GdCoGa5 (space group P4/mmm)
functional: r2SCAN
V/N: 17 Å³ per atom

ScAl2Ge (space group P4/mmm)
functional: r2SCAN
reflectivity at 450 nm: 64 %
reflectivity at 550 nm: 67 %
reflectivity at 633 nm: 66 %
reflectivity at 650 nm: 66 %

CuGaSeTe (space group I2_12_12_1)
functional: HISS
calculated band gap: 1.7 eV
experiment: CuGaSeTe (I-42d): band gap 1.5 eV (film, optical transmittance and reflectance)

La2Ag2O2TeSe (space group P4mm), N on Te's site, in the growth that favours it most
functional: r2SCAN with HSE06 band edges
E_f(q = +1, EF = E_VBM): 3.92 eV
E_f(q = 0, EF = E_VBM): 4.78 eV
E_f(q = -1, EF = E_VBM): 4.98 eV